Calculations on Al2GeSiTe6 in R3 with r2SCAN+rVV10 yield an average volume per atom of 29.2 Å3/atom.
Calculations on NiSn2 in No. 225 with DFT-r2SCAN yield an average volume per atom of 20.1 Å3/atom.
With DFT-PBEsol, we obtain for ordered K0.5Na0.5CdBi in No. 99 an average volume per atom of 31.0 Å3/atom.
With r2SCAN+U, we obtain for V2O3 in No. 14 an average volume per atom of 9.8 Å3/atom. Experimentally, V2O3 (R-3c) has a volume of 9.91 Å³/atom (diffraction).
With DFT (LDA), we obtain for ordered In0.375Ga0.5Al0.125N in No. 6 an average volume per atom of 12.5 Å3/atom.
Calculations on ZnRuPd6 in P4/mmm with optPBE-vdW (remark: doubtful) yield an average volume per atom of 15.2 Å3/atom.
With r2SCAN+rVV10, we obtain for NbCo3P2 in No. 11 an average volume per atom of 11.6 Å3/atom.
With r2SCAN+rVV10, we obtain for C8H10N4NiO6 in No. 14 an average volume per atom of 8.7 Å3/atom.
With BLYP, we obtain for PbZrO3 in No. 11 (pressure: 16 GPa) an average volume per atom of 13.2 Å3/atom. In experiments on PbZrO3 (Pbam) at ambient pressure, the volume is 14.27 Å³/atom (100 K, diffraction).
With DFT-r2SCAN, we obtain for AgZn2Al in No. 25 an average volume per atom of 15.3 Å3/atom.
Calculations on FePt2Au in P4/mmm with DFT-r2SCAN yield an average volume per atom of 15.3 Å3/atom.
With vdW-DF3-opt2, we obtain for Ga4SnS7 in Pc an average volume per atom of 23.0 Å3/atom. In experiments on it, the volume is 22.91 Å³/atom (293 K, diffraction).
With DFT-r2SCAN, we obtain for Sr2InAlO5 in No. 2 an average volume per atom of 14.1 Å3/atom.
With DFT-HSE06, we obtain for Sr4CdSnP2As2 in Pm an average volume per atom of 30.8 Å3/atom.
With DFT-r2SCAN, we obtain for Sr2Mg5Ga3 in No. 36 an average volume per atom of 24.6 Å3/atom.
With r2SCAN+rVV10, we obtain for Ba2HfTiO6 in P4mm an average volume per atom of 13.7 Å3/atom.